First-principles data

Task: estimate the r2SCAN result for Sn4AuPd3Ba2 (P-4m2).
Answer: optical dielectric constant (real part, 633 nm) -9.5 and imaginary dielectric function ε2(633 nm) 12

Q: What does r2SCAN give for RhSbS (P213)?
A: The phonon free energy Fph(50 K) is 39 meV atom⁻¹, the phonon free energy Fph(100 K) is 37 meV atom⁻¹, the phonon free energy Fph(200 K) is 23 meV atom⁻¹, the phonon free energy Fph(298 K) is 0.0 meV atom⁻¹, the phonon free energy Fph(600 K) is -115 meV atom⁻¹ and the phonon free energy Fph(1000 K) is -326 meV atom⁻¹.

Task: estimate the LDA result for the AlBiO3(001) surface (Pcca) (19.6 Å film) (remark: doubtful: it includes the strain energy of another functional's geometry).
Answer: surface energy σ 1.72 J/m²

Q: What does r2SCAN give for monoclinic TaBiBa2O6?
A: The theoretical smallest direct band-gap energy Eg,dir is 2.89 eV.
Experiment gives TaBiBa2O6 (R-3) a band gap of 3.2 eV (film, 40 nm, optical absorption).

Task: estimate the r2SCAN result for Co3Fe (C2/m).
Answer: G 113 GPa, modulus of elasticity in tension 285 GPa, Poisson ratio 0.26, ρ 8.64 g/cm³, hydrostatic bulk modulus 201 GPa and universal anisotropy factor AU 0.83

Q: What does r2SCAN+rVV10 give for C7H3NO4Zn (Pna21)?
A: The C44 is 21.6 GPa, the C55 is 8.2 GPa and the C66 is 16.2 GPa.

Q: What does r2SCAN with HSE06 band edges give for S on In's site in LaInS3 (Pnma) (in the growth that favours it most) (remark: further charges may be stable)?
A: The formation energy E_f of the defect with charge +3 for a Fermi level at the top of the valence band is 1.05 eV, the formation energy E_f of the defect with charge +2 for a Fermi level at the top of the valence band is 0.46 eV and the formation energy E_f of the defect with charge +1 for a Fermi level at the top of the valence band is 0.64 eV.

Q: What does HSE06 give for CaZrH6 (Fm-3m)?
A: The wavenumber of the lowest-lying optical phonon at the Brillouin zone centre (negative if imaginary) is -453.8 1/cm.